Simulation summary

Crystal	Space group	System	Functional	Remark	Electronic specific heat coefficient [mJ/(mol K²)]	measured
Ni$_{4}$Co$_{5}$	No. 139	+0.75% [001]/[110] shear strain	PBEsol+DMFT	-	193.86	-
Pt$_{3}$Co	-	thin (111)-oriented layer, ≈11 Å thick, Co → Ti substitution at the outermost Co sites	PBEsol+DMFT	-	40.28	-
Al$_{3}$PtRu$_{2}$	No. 123	-	PBEsol+DMFT	-	5.568	-
Fe$_{2}$YGe$_{2}$	No. 139	-	PBEsol+DMFT	-	21.175	Sommerfeld coefficient 100 mJ/(mol K²) (ThCr2Si2 type, heat capacity)
RuCoMo$_{2}$W	No. 42	-	PBEsol+DMFT	-	15.565	-
AlTi$_{4}$SiN$_{2}$	No. 187	-	PBEsol+DMFT	-	10.296	-
Fe3PbSi2	P-6m2	-	PBEsol+DMFT	-	157.92	-
PtPdSe4	C2/m	-	PBEsol+DMFT	-	5.490	-
B33 NiHf	-	-	PBEsol+DMFT	-	2.990	-
BiIn$_{2}$Au$_{3}$Co$_{2}$	No. 25	pressurized to 12 GPa	PBEsol+DMFT	-	35.192	-
AlMo$_{2}$TiC$_{2}$ MAX phase	-	-	PBEsol+DMFT	-	7.386	-
InNbHf$_{2}$	No. 123	-	PBEsol+DMFT	-	8.672	-
D022 Pt$_{3}$V	No. 139	-	PBEsol+DMFT	-	15.612	-
AlCuCo$_{2}$	No. 123	-	PBEsol+DMFT	-	36.424	-
PtNi$_{2}$Se$_{6}$	No. 148	-	PBEsol+DMFT	-	11.403	-
Au$_{2}$Nb	No. 65	-	PBEsol+DMFT	-	2.382	-
VW3S3Se5	P3m1	-	PBEsol+DMFT	-	14.03	-
Ni$_{5}$Li	No. 189	-	PBEsol+DMFT	-	91.26	-
AlFe$_{2}$B$_{2}$	No. 127	-	PBEsol+DMFT	-	32.905	-
CuCaOSe	No. 129	lattice fixed to that of CaCuOTe	PBEsol+DMFT	-	6.524	-
ZrV4W	F-43m	at 6 GPa	PBEsol+DMFT	-	29.958	-
Zr2WMo	P4mm	-	PBEsol+DMFT	-	8.832	-
Al$_{3}$NiCa$_{3}$Si$_{2}$	No. 189	-	PBEsol+DMFT	-	9.315	-
Cu$_{4}$S$_{3}$O	No. 121	pressurized to 7.5 GPa	PBEsol+DMFT	-	6.624	-
ZnNiNa$_{2}$O$_{4}$	No. 10	-	PBEsol+DMFT	-	12.448	-
AlB2-type chromium diboride (CrB2)	-	-	PBEsol+DMFT	-	13.209	Sommerfeld coefficient 12.99 mJ/(mol K²) (at a low temperature, from the heat capacity, on a single crystal)
Fe2TmSi2	I4/mmm, tetragonal	-	PBEsol+DMFT	-	17.595	-
HfMoSn2Se8	C2/m	-	PBEsol+DMFT	not the ground state	36.64	-
NiLa$_{2}$As$_{2}$	No. 139	-	PBEsol+DMFT	-	1.635	-
B19 AuTi	-	biaxial ε$_{∥}$ = -1%, (100) plane	PBEsol+DMFT	-	15.174	-
NiCo	No. 62	-	PBEsol+DMFT	-	52.14	-
Nb$_{2}$TaGe$_{2}$	No. 127	-	PBEsol+DMFT	-	7.270	-